First-principles data

V2Ba2Se2OF2 (I4/mmm) / r2SCAN (remark: not the ground state) / a-axis lattice constant: 4.286 Å / cell length c: 19.00 Å / theoretical density: 5.599 g/cm3 / mean NN distance: 2.497 Å / shortest F–X distance (X in the first shell): 2.638 Å / distance from F to its farthest first-shell neighbor: 3.030 Å
In2O3 (indium oxide) (C2/m), pressure: 5 GPa / r2SCAN / a-axis lattice constant: 13.54 Å / cell length b: 3.283 Å / cell length c: 8.248 Å / theoretical density: 7.688 g/cm3 / mean NN distance: 2.124 Å / shortest O–X distance (X in the first shell): 2.065 Å; vs experiment: In2O3 (D5_3, Ia-3) at ambient pressure: density 7.179 g/cm³
HfGeO4 (hafnium germanate) (I4_1/amd) / r2SCAN / a-axis lattice constant: 6.671 Å / cell length c: 6.258 Å / theoretical density: 7.516 g/cm3 / mean NN distance: 1.804 Å / Ge–neighbour distance averaged over the 4 closest atoms: 1.742 Å
Nb3TiC4 (Cmmm) / PBEsol / a-axis lattice constant: 6.244 Å / cell length b: 8.828 Å / cell length c: 3.121 Å / theoretical density: 7.232 g/cm3 / mean NN distance: 2.196 Å
CoNi3SiGe (P3m1), at 3 GPa / r2SCAN / a-axis lattice constant: 3.889 Å / cell length c: 4.960 Å / theoretical density: 8.579 g/cm3 / mean NN distance: 2.313 Å / shortest Co–X distance (X in the first shell): 2.436 Å / distance from Co to its farthest first-shell neighbor: 2.616 Å
Mn3CdSe2Te2 (R3m), pressure: 1.5 GPa / PBEsol (remark: not the ground state) / a-axis lattice constant: 4.248 Å / cell length c: 41.78 Å / theoretical density: 5.268 g/cm3 / mean NN distance: 2.557 Å / shortest Se–X distance (X in the first shell): 2.472 Å / distance from Se to its farthest first-shell neighbor: 2.613 Å
ZrFe5B2 (Immm), no spin / r2SCAN / a-axis lattice constant: 3.279 Å / cell length b: 6.239 Å / cell length c: 8.102 Å / theoretical density: 7.856 g/cm3 / mean NN distance: 2.139 Å
MgCd5S5Se (P3m1), Sb substituting for Se, 1 in 4 / r2SCAN / a-axis lattice constant: 4.165 Å / cell length c: 20.53 Å / average distance from the impurity site to the 4 nearest atoms: 2.739 Å / change in average atomic volume: 0.755 %
Al4Pd5Sc (P4/mmm), tungsten incorporated on the scandium sublattice, site fraction 1/4 / r2SCAN / a-axis lattice constant: 3.016 Å / cell length c: 16.19 Å / average distance from the impurity site to the 14 nearest atoms: 2.988 Å / change in average atomic volume: -1.057 %
rhombohedral barium bismuthate / HSE06 / a-axis lattice constant: 6.176 Å / cell length c: 14.93 Å / theoretical density: 7.965 g/cm3 / mean NN distance: 2.250 Å; vs experiment: a = 6.173, c = 15.015 Å (diffraction); BaBiO3 (orthorhombic): density 7.88 g/cm³
BiAuCs2 (Cmcm), +1.5% biaxial strain parallel to (100) / HSE06 / a-axis lattice constant: 11.87 Å / cell length b: 8.230 Å / cell length c: 7.607 Å / theoretical density: 6.005 g/cm3 / mean NN distance: 3.260 Å / shortest Bi–X distance (X in the first shell): 2.754 Å
NaNCO (Cmcm) / r2SCAN / a-axis lattice constant: 3.434 Å / cell length b: 10.67 Å / cell length c: 6.183 Å / theoretical density: 1.906 g/cm3 / mean NN distance: 1.520 Å